RuCo2Pt2Al5 (No. 38) by SOGGA → D(E) averaged from about 0.4 eV below to about 0.4 eV above E_F 0.382 states/eV per atom
naumannite (silver selenide), conduction electrons by r²SCAN + SOC (remark: The undoped crystal's own electrons and holes change the coefficient by 10 μV/K or more up to 10¹⁹ per cm³ at 300 K, up to 10¹⁹ at 600 K and up to 10²⁰ at 900 K, and the second set's often at heavier doping and lower temperature too. Those values hang on the overlap, and on giving electrons and holes the same relaxation time. r2SCAN can close a real gap. HSE06 gives these bands no gap) → Seebeck coefficient (1e+18 cm⁻³ doping, 900 K) -38 μV K⁻¹, Seebeck coefficient (1e+19 cm⁻³ doping, 900 K) -43 μV K⁻¹, Seebeck coefficient (1e+20 cm⁻³ doping, 900 K) -64 μV K⁻¹
Td-molybdenum ditelluride, ISPIN = 1 by r²SCAN → V/N 27.6 A^3/atom; vs measured: MoTe2 (P63/mmc): volume = 24.96 Å³/atom (diffraction)
Ti2CuAl (Pmmm), -1.5% biaxial strain in the (001) plane by optB88-vdW → V/N 14.9 A^3/atom
LaPd6Te2 (No. 107) by GGA-PBEsol → enthalpy of formation -0.52 eV/atom
MnNiP2 (Pmn21) by r²SCAN → worst-axis resistivity scaling figure of merit ρ_0 × λ 24.1 ×10⁻¹⁶ Ω m²
MgSc3Pd2 (No. 123) by HSE06 → enthalpy of formation -0.73 eV/atom
CaLaNi2P2 (P-3m1) by r²SCAN → shortest Ni–P bond length 2.27 angstrom, shortest Ca–P bond length 3.03 angstrom, shortest La–Ni bond length 3.07 angstrom
NbRhAl (No. 194) by r²SCAN → ħω_p (intraband, unscreened) 5.00 eV, unscreened plasma energy (minimum over polarisation directions) 4.02 eV, ħω of the lowest plasmon 19.30 eV, localised surface plasmon Q factor (−ε_1/ε_2) for 633 nm light 0.27, absorptance averaged over the solar spectrum in the opaque limit 36 %, visible light transmittance of a 10 nm film 16 %
Ag2BeGeSe4 (No. 82), conduction electrons by r²SCAN + SOC → Seebeck coefficient (1e+18 cm⁻³ doping, 600 K) -362 μV K⁻¹, Seebeck coefficient (1e+19 cm⁻³ doping, 600 K) -190 μV K⁻¹, Seebeck coefficient (1e+20 cm⁻³ doping, 600 K) -115 μV K⁻¹
MnFe2I6Br2 (No. 147) by HSE06 → maximum magnitude of the atomic-sphere moment μ(Mn) 4.56 Bohr magnetons, maximum magnitude of the atomic-sphere moment μ(Fe) 3.80 Bohr magnetons, maximum magnitude of the atomic-sphere moment μ(Br) 0.18 Bohr magnetons
FrCuH4 (No. 12) by r²SCAN → energy above the ground-state hull 12 meV per atom, mass density 4.17 g/cc, formation energy per atom including spin-orbit coupling -0.057 eV/atom
pyrite-type MgSe2, temperature: 300 by Boltzmann equation in r²SCAN → r2SCAN direction-averaged lattice thermal conductivity κ_L at 300 K 6.4 W/(m K), 300 K lattice thermal conductivity (LTC) in the lowest-κ direction from r2SCAN Boltzmann transport calculations 6.36 W/(m K), lattice thermal conductivity anisotropy ratio κ_max/κ_min at 300 K (BTE, r2SCAN) 1.00, average phonon broadening relative to mode frequency at 300 K from the BTE with the r2SCAN functional 1.26 %, fractional contribution of intermode tunnelling to κ_ph at T = 300 K from the phonon Boltzmann equation in r2SCAN 2.41 %
EuGd2BeO5 (No. 14) by r²SCAN → C46 5.4 GPa
TiAl4C4 (No. 164) by r²SCAN → enthalpy of formation -0.33 eV/atom
CeTeO5 (C2/c) by r²SCAN + SOC → valence-band spin splitting Δ_v 0.00 meV, VB spin-splitting coefficient α 0.00 eV Å, energy separation of the spin-split conduction bands 0.00 meV, spin-splitting coefficient α_CB 0.00 eV Å
LiSrAs (No. 62), conduction electrons by r²SCAN + SOC → Seebeck coefficient (1e+18 cm⁻³ doping, 300 K) -450 μV K⁻¹, Seebeck coefficient (1e+19 cm⁻³ doping, 300 K) -259 μV K⁻¹, Seebeck coefficient (1e+20 cm⁻³ doping, 300 K) -123 μV K⁻¹, Seebeck coefficient (1e+21 cm⁻³ doping, 300 K) -48 μV K⁻¹
SrN3Br (P21/m), on the lattice of SrN3Cl by r²SCAN+D3(BJ) → lowest q = 0 optical phonon frequency ν_opt (minus sign if imaginary) 86.06 cm-1, one-third of the trace of the high-frequency dielectric tensor 3.412, long-wavelength index of refraction (isotropic average) 1.847
delafossite copper scandium oxide (No. 166), conduction electrons by r²SCAN + SOC → Seebeck coefficient (1e+18 cm⁻³ doping, 600 K) -685 μV K⁻¹, Seebeck coefficient (1e+19 cm⁻³ doping, 600 K) -487 μV K⁻¹, Seebeck coefficient (1e+20 cm⁻³ doping, 600 K) -293 μV K⁻¹, Seebeck coefficient (1e+21 cm⁻³ doping, 600 K) -130 μV K⁻¹
TaAl3 (Pmmn) by r²SCAN → volume-normalized absorption cross section of a small nanosphere in water (400–700 nm) 7.2 μm²/μm³, volume-normalized absorption cross section of a small nanosphere in water (700–1350 nm) 2.4 μm²/μm³
(0001)-oriented Ba3Ru2IrO9 surface (No. 166), outermost layer 3 O, subsurface Ba by r²SCAN → vacuum work function 3.75 eV
scheelite-type scandium vanadate (No. 88) by HSE06+BSE → binding energy of the first direct exciton 0.791 eV, lowest dipole-allowed exciton energy 3.474 eV, refractive index at 589 nm including excitonic effects 2.427
Co2SeS3 (P-3m1) by r²SCAN+rVV10 → Se-site V_zz 2.46 ×10²¹ V/m², asymmetry parameter η of the Se EFG tensor 0.47, S-site V_zz -1.54 ×10²¹ V/m², asymmetry parameter η of the S EFG tensor 0.06, unsigned quadrupole coupling constant (QCC) of S 2.58 MHz, highest ν_NQR(S) 1.29 MHz
Ba3In2Al2 (No. 12) by r²SCAN → modulus of rigidity 17.6 GPa, Young's modulus 43.5 GPa, Poisson coefficient 0.24, mass density 4.50 g/cc, bulk modulus under hydrostatic loading 27.3 GPa, universal elastic anisotropy index 0.84
Rb2AgAlCl6 (No. 225) by r²SCAN (remark: without LO-TO splitting) → top zone-centre optical mode 326 cm-1
MnNi4Sn (No. 12) by r²SCAN → modulus of rigidity 67.5 GPa, Young's modulus 179 GPa, Poisson coefficient 0.32, mass density 9.07 g/cc, bulk modulus under hydrostatic loading 167 GPa, universal elastic anisotropy index 1.2
ordered Hg0.5Zn0.5Te0.5Se0.5 (No. 160) by HSE06+D3 → V/N 27.7 A^3/atom
BaAu2GeSe2S2 (No. 5), conduction electrons by r²SCAN + SOC (remark: The undoped crystal's own electrons and holes change the coefficient by 10 μV/K or more up to 10¹⁸ per cm³ at 900 K, and the second set's often at heavier doping and lower temperature too. Those values hang on the gap, and on giving electrons and holes the same relaxation time. r2SCAN usually makes a gap too narrow. HSE06 gives these bands a gap of 1.38 eV) → Seebeck coefficient (1e+18 cm⁻³ doping, 600 K) -534 μV K⁻¹, Seebeck coefficient (1e+19 cm⁻³ doping, 600 K) -337 μV K⁻¹, Seebeck coefficient (1e+20 cm⁻³ doping, 600 K) -156 μV K⁻¹, Seebeck coefficient (1e+21 cm⁻³ doping, 600 K) -62 μV K⁻¹
Pb3Ge5 (No. 25) by SevenNet-l3i5 (machine-learned potential) → lowest q = 0 optical phonon frequency ν_opt (minus sign if imaginary) 23.10 cm-1
Cs2TlAs (No. 38) by r²SCAN+rVV10 → energy above the ground-state hull 40 meV per atom, cohesive energy of the solid 2.18 eV/atom, mass density 5.29 g/cc, formation energy per atom including spin-orbit coupling -0.451 eV/atom
VWN2 (No. 156), Va(W)× defect (site 3 of 3), 48-atom cell, μ_i = μ_i(pure element) by HSE06 (remark: doubtful: it includes the strain energy of another functional's geometry) → defect formation energy -1.60 eV
AgInSe2 (silver indium selenide) (No. 166), (11-20) in-plane biaxial strain of -1.5% by optB88-vdW → D(E) averaged from about 0.2 eV below to about 0.2 eV above E_F 0.333 states/eV per atom, mean carrier speed at the Fermi energy 4.114 10⁵ m/s